| Crystal | Symmetry | expt. | Functional | Remark | Result |
|---|---|---|---|---|---|
| Hg2Sb2O7 pyrochlore | - | - | r2SCAN | - | formation energy relative to the convex hull 0.0 meV atom⁻¹; cohesive energy E_c 3.53 eV per atom; D_calc 8.94 g/cm^3; formation energy with SOC -1.164 eV per atom |
| SbAsTe3 | C2/m | - | r2SCAN+rVV10 | - | formation energy relative to the convex hull 16 meV atom⁻¹; cohesive energy E_c 2.73 eV per atom; D_calc 6.12 g/cm^3; formation energy with SOC -0.044 eV per atom |
| SnF4 | Ccce | SnF4 (I4/mmm): cohesive energy 3.69 eV per atom (heats of formation), formation enthalpy -1171 kJ/mol; SnF4 (tetragonal, I4/mmm): density 4.78 g/cm³ | r2SCAN+rVV10 | - | formation energy relative to the convex hull 54 meV atom⁻¹; cohesive energy E_c 4.02 eV per atom; D_calc 5.57 g/cm^3; formation energy with SOC -2.614 eV per atom |
| K3PrHo2Te6 | C2/m | - | r2SCAN+rVV10 | 4f levels left out | formation energy relative to the convex hull 4 meV atom⁻¹; D_calc 5.28 g/cm^3; formation energy with SOC -1.639 eV per atom |
| K3Sc3USe8 | R-3m | - | r2SCAN+rVV10 | - | formation energy relative to the convex hull 6 meV atom⁻¹; cohesive energy E_c 4.68 eV per atom; D_calc 4.45 g/cm^3 |
| BaSb | P-6m2 | - | r2SCAN+rVV10 | - | formation energy relative to the convex hull 24 meV atom⁻¹; cohesive energy E_c 3.71 eV per atom; D_calc 5.03 g/cm^3; formation energy with SOC -1.202 eV per atom |
| LiTl2PdF6 | I4/mmm | - | r2SCAN | - | formation energy relative to the convex hull 47 meV atom⁻¹; cohesive energy E_c 3.54 eV per atom; D_calc 7.33 g/cm^3; formation energy with SOC -1.995 eV per atom |
| ReO3-type FeF3 | Pm-3m | FeF3 (R-3c): density 3.52 g/cm³ (293 K) | r2SCAN+U | - | formation energy relative to the convex hull 9 meV atom⁻¹; D_calc 3.27 g/cm^3 |
| RbK2Au3As2 | R-3m | - | r2SCAN+rVV10 | - | formation energy relative to the convex hull 0.0 meV atom⁻¹; cohesive energy E_c 3.09 eV per atom; D_calc 6.89 g/cm^3; formation energy with SOC -0.550 eV per atom |
| Cs2KSb2Cl9 | P-3m1 | - | r2SCAN+rVV10 | - | formation energy relative to the convex hull 22 meV atom⁻¹; cohesive energy E_c 3.09 eV per atom; D_calc 3.27 g/cm^3; formation energy with SOC -1.665 eV per atom |
| La(TeO3)Cl | Pnma | - | r2SCAN | - | formation energy relative to the convex hull 0.0 meV atom⁻¹; cohesive energy E_c 4.99 eV per atom; D_calc 4.38 g/cm^3; formation energy with SOC -2.316 eV per atom |
| BaCaSiS4 | P21/m | - | r2SCAN+rVV10 | - | formation energy relative to the convex hull 0.0 meV atom⁻¹; cohesive energy E_c 4.93 eV per atom; D_calc 3.24 g/cm^3 |